Calculated properties

| Formula | Space group | Functional | Result | observed |
|---|---|---|---|---|
| BaPtP | P-6m2 | r²SCAN | electric field gradient V_zz at Ba -13.1 ×10²¹ V/m²; barium electric field gradient (EFG) asymmetry parameter 0.00; modulus of the barium nuclear quadrupole coupling e²Qq/h 74.9 MHz; highest nuclear quadrupole resonance frequency of barium 37.5 MHz; electric field gradient V_zz at P -5.30 ×10²¹ V/m²; phosphorus electric field gradient (EFG) asymmetry parameter 0.00 | - |
| orthorhombic V12GaSi3 | Pmmm, orthorhombic | r²SCAN | resistivity × MFP, worst axis 13.4 ×10⁻¹⁶ Ω m²; spin polarization of the current -16 % | - |
| rhombohedral NaNbO2 | R3m, rhombohedral | MACE-MPA-0 (machine-learned potential) | V/N 11 Å3/atom | NaNbO2 (P63/mmc): volume = 11.01 Å³/atom (diffraction) |
| orthorhombic Mg2Ag3Zn3 | Pmmm, orthorhombic | r²SCAN | lightness (L*) 91; a* (CIELAB colour) -1; CIELAB yellow-blue coordinate b* 4; chroma C* 4 | - |
| orthorhombic NaPbIF2 | Cmcm, orthorhombic | r²SCAN | energy above the convex hull 0.0 meV per atom; E_coh 3.56 eV per atom; calculated density 5.86 g cm⁻³; spin-orbit-corrected formation energy per atom -2.110 eV per atom | - |
| rhombohedral Na3MoO3F3 | R3, rhombohedral | r²SCAN | wavenumber ν̃ of the most intense IR line 835 cm-1; IR intensity of the most intense mode 1654 km/mol; sum of IR intensities 3380 km/mol; maximum polar LO phonon wavenumber 937 cm-1 | - |
| Rb4CuCo2O7 | P-1 | r²SCAN+U | Rb 4p electron count per atom (filled states) 6.0; band center ε_4p − E_VBM of occupied Rb states -9.75 eV; Cu 3d electron count per atom (filled states) 9.3; band center ε_3d − E_VBM of occupied Cu states -3.34 eV; Co 3d electron count per atom (filled states) 6.7; band center ε_3d − E_VBM of occupied Co states -5.02 eV | - |
| tetragonal MnPt6Ga | P4/mmm, tetragonal | r²SCAN | incompressibility 232 GPa | - |
| Mn24Pd5 | C2 | r²SCAN | incompressibility 91 GPa | - |
| hexagonal ZrPdGa | P-6m2, hexagonal | r²SCAN | electric field gradient V_zz at Pd 10.0 ×10²¹ V/m²; modulus of the palladium nuclear quadrupole coupling e²Qq/h 160 MHz; highest nuclear quadrupole resonance frequency of palladium 48.0 MHz; electric field gradient V_zz at Ga 10.8 ×10²¹ V/m² | - |
| tetragonal MgZrRh2 | P4/mmm, tetragonal | r²SCAN | electric field gradient V_zz at Mg -0.02 ×10²¹ V/m²; electric field gradient V_zz at Zr -0.72 ×10²¹ V/m²; zirconium electric field gradient (EFG) asymmetry parameter 0.00; modulus of the zirconium nuclear quadrupole coupling e²Qq/h 3.08 MHz; highest nuclear quadrupole resonance frequency of zirconium 0.925 MHz; electric field gradient V_zz at Rh -6.79 ×10²¹ V/m² | - |
| rhombohedral V2SSeTe2 | R3m, rhombohedral | r²SCAN+rVV10 | magnetization M 0.3 μ_B/atom | - |